Calculated properties

Task: estimate the r2SCAN+U+rVV10 result for CrK₂RbCl₆ [No. 14].
Answer: ⟨q_Bader⟩(Rb) 0.86 e, ⟨q_Bader⟩(K) 0.87 e, ⟨q_Bader⟩(Cr) 1.69 e and ⟨q_Bader⟩(Cl) -0.71 e

Q: What does r2SCAN+rVV10 give for In₂Bi₂Te₅ [No. 164]?
A: The 5s-projected electron count per Te site in the occupied bands is 1.8, the centroid of the occupied Te 5s PDOS (EF = 0) is -11.43 eV, the 5p-projected electron count per Te site in the occupied bands is 4.3 and the centroid of the occupied Te 5p PDOS (EF = 0) is -3.01 eV.

Q: What does r2SCAN+U give for a (110)-oriented VSiO₃ surface [No. 15] (outermost layer O, subsurface V)?
A: The unoccupied surface-state position below the conduction band edge is 1.04 eV and the tensile surface stress τ averaged over in-plane directions is 1.3 N/m.

Q: What does r2SCAN meta-GGA give for Pb₂₄K₅ [No. 217] (remark: metallic, and in good metals electrons carry most of the heat)?
A: The K/G is 3.78, the longitudinal speed of sound is 2.20 km/s, the vt is 0.97 km/s, the mean acoustic wave velocity is 1.10 km/s, the Debye temperature θD is 102 K and the minimum lattice thermal conductivity is 0.22 W/m·K.

Q: What does r2SCAN+rVV10 give for K₃SbS₄ [No. 217]?
A: The EFG asymmetry parameter η at the S site is 0.00, the size of the S NMR quadrupolar coupling CQ is 33.8 MHz and the highest pure quadrupole resonance frequency of sulfur is 16.9 MHz.

Task: estimate the r2SCAN meta-GGA result for PtHfY [No. 62].
Answer: V/N 22.6 Å3/atom

Task: estimate the HSE06 hybrid DFT result for Ga_Si in Cu₂MgSiTe₄ [No. 121] (sublattice concentration 1/4) (remark: doubtful: it includes the strain energy of another functional's geometry).
Answer: substitution energy -0.24 eV

Task: estimate the PBEsol+DMFT at 600 K with a fixed double counting result for Pd₇CoSi₄ [No. 189] (double counting: fixed, bands: pbesol, kelvin: 600).
Answer: percentage of magnetic-ion-derived states at the poorer edge of the DMFT gap Eg, reported as 0 if Eg is zero or set by a wide band 0.00 %

Q: What does r2SCAN with spin–orbit coupling give for AlHgBr₄ [No. 2]?
A: The VB spin splitting is 0.00 meV, the spin-splitting coefficient αVB is 0.00 eV Å, the energy separation of the spin-split conduction bands is 0.00 meV and the spin-splitting parameter α of the conduction band is 0.00 eV Å.

Task: estimate the HSE06 hybrid DFT result for rock-salt ScN.
Answer: V/N 11.3 Å3/atom
In the lab, it shows a volume of 11.39 Å³/atom (diffraction).

Q: What does r2SCAN meta-GGA give for MgVN2 [P2/c]?
A: The hull distance is 28 meV per atom, the atomization energy per atom is 5.17 eV/atom and the theoretical density is 4.56 g/cm³.

Q: What does r2SCAN meta-GGA give for Sr2Cu2Ga3 [C2/m]?
A: The DOS at EF is 0.38 per eV per atom.